{"formula": "FeIrPt6", "sg": "I4/mmm", "xc": "PET-OMat-S (machine-learned potential)", "lowest optical phonon frequency at Γ (imaginary shown as negative) [cm⁻¹]": 74.76}
{"formula": "ScV5Ru6", "sg": "Cmmm", "xc": "r2SCAN", "net spin moment [μB/atom]": 0.25}
{"formula": "IrBiAs", "sg": "P21/c", "xc": "r2SCAN", "distance to the convex hull [meV atom⁻¹]": 0.0, "E_coh per atom [eV per atom]": 4.42, "mass density [g/cc]": 12.43, "E_form (SOC) [eV per atom]": -0.284}
{"formula": "Co2Ir", "sg": "P-6m2", "xc": "PET-OMat-S (machine-learned potential)", "remark": "not the ground state", "lowest optical phonon frequency at Γ (imaginary shown as negative) [cm⁻¹]": 61.03}
{"formula": "ScIr2", "sg": "P63/mmc", "xc": "r2SCAN", "heat of formation [eV per atom]": -0.85, "measured": "ScIr2 (Fd-3m): formation enthalpy = -199 kJ/mol (by direct synthesis calorimetry)"}
{"formula": "Ba2Au3Ga", "sg": "Fmmm", "xc": "r2SCAN", "real part ε_1 of the complex permittivity for 633 nm light": -5.9, "imaginary permittivity ε″ at 633 nm": 13}
{"formula": "Tl7CuSn8P8S32", "sg": "P1", "xc": "HSEsol", "calculated band gap with SOC [eV]": 2.04, "mass density [g/cc]": 4.46, "ΔE vs. competing phases [meV atom⁻¹]": 13}
{"formula": "Pb5ZrTi4O15", "sg": "Cmm2", "case": "O vacancy, site 2b at 0 0.5 0.89", "xc": "DD-RSH-CAM", "remark": "further charges may be stable", "(2+/+) level relative to the valence band maximum [eV]": 2.94, "(2+/+) level's depth below the conduction band minimum [eV]": 0.98, "(+/0) level relative to the valence band maximum [eV]": 3.19, "(+/0) level's depth below the conduction band minimum [eV]": 0.73}
{"formula": "β-NbPd3", "xc": "r2SCAN", "(ρλ)_max (worst transport axis) [×10⁻¹⁶ Ω m²]": 66.2}
{"formula": "Ti2GaN", "sg": "R-3m", "xc": "r2SCAN", "bulk elastic modulus [GPa]": 167, "measured": "Ti2GaN (P63/mmc): bulk modulus = 189 GPa (anvil cell compression)"}
{"formula": "brownmillerite barium indate", "case": "Ba-site K", "xc": "r2SCAN with HSE06 band edges", "remark": "further charges may be stable", "(0/−) level relative to the valence band maximum [eV]": 0.29, "(0/−) level's depth below the conduction band minimum [eV]": 1.89}
{"formula": "Ca3GeSe4", "sg": "Pmm2", "xc": "r2SCAN and r2SCAN+rVV10", "n (E ∥ a)": 3.014, "n_b": 2.588, "refractive index for polarisation parallel to the c-axis": 2.750}
{"formula": "K3SeO4F", "sg": "I4/mcm", "case": "F-site Br, 1 out of 4", "xc": "r2SCAN", "energy of substitution [eV]": 2.32}
{"formula": "Nb3Sb2Te5", "sg": "I-43m", "xc": "r2SCAN", "tellurium 5s occupation number per atom": 1.7, "occupied Te 5s band center relative to the valence band maximum [eV]": -11.45, "tellurium 5p occupation number per atom": 4.2, "occupied Te 5p band center relative to the valence band maximum [eV]": -3.11}
{"formula": "Sc12Ni5Sn", "sg": "Immm", "xc": "r2SCAN", "avg. Bader vol. (Sc) [Å³]": 15.1, "avg. Bader vol. (Ni) [Å³]": 26.5, "avg. Bader vol. (Sn) [Å³]": 41.7}
{"formula": "HfNbMn2", "sg": "Fm-3m", "xc": "PBEsol", "a-axis lattice constant [Å]": 6.139}
{"formula": "TiSnS2Te2", "sg": "C2", "xc": "TM", "remark": "doubtful: it includes the strain energy of another functional's geometry", "heat of formation [eV per atom]": -0.47}
{"formula": "Sr2Ag2ZrS5", "sg": "C2/m", "xc": "HSE06", "N_v*K* for holes (HSE06)": 1.3, "m_h* in the lightest direction (HSE06) [m_0]": 0.33, "maximum effective mass of holes over all directions with the HSE06 hybrid functional [m_0]": 2.16, "min[E_VB1(k) − E_VB2(k)] for the top two valence bands near the VBM (HSE06) [eV]": 0.38, "assured valence-band Fermi surface complexity factor N_v*K* from HSE06": 1.3, "assured HSE06 hole DOS effective mass [m_0]": 0.71}
{"formula": "Sc3TiSb4", "sg": "Cmmm", "xc": "r2SCAN", "PDOS(E_F) of scandium 3d orbitals per eV per atom of Sc": 0.19, "PDOS(E_F) of titanium 3d orbitals per eV per atom of Ti": 1.23, "PDOS(E_F) of antimony 5s orbitals per eV per atom of Sb": 0.002, "PDOS(E_F) of antimony 5p orbitals per eV per atom of Sb": 0.063}
{"formula": "Ag2Bi2S3Cl2", "sg": "P-1", "xc": "HSE06", "calculated min. direct gap [eV]": 2.70, "calculated band gap with SOC [eV]": 2.09, "calculated lowest direct bandgap including spin-orbit interaction [eV]": 2.27}
{"formula": "chromium oxyhydroxide", "sg": "Pmn21", "xc": "r2SCAN+U", "distance to the convex hull [meV atom⁻¹]": 0.0, "mass density [g/cc]": 4.51, "measured": "CrO(OH) (bracewellite, Pnma): density = 4.286 g/cm³ (calculated from X-ray cell)"}
{"formula": "Ba3CrSn2O9", "sg": "C2/m", "xc": "r2SCAN+U", "abs(m_spin) on Cr (SOC) [μ_B]": 1.74}
{"formula": "WRu8", "sg": "I4/mmm", "xc": "GFN1-xTB (tight binding)", "bulk elastic modulus [GPa]": 219}
{"formula": "FeGaF5", "sg": "C2/m", "xc": "r2SCAN+U", "lowest optical phonon frequency at Γ [cm⁻¹]": 89}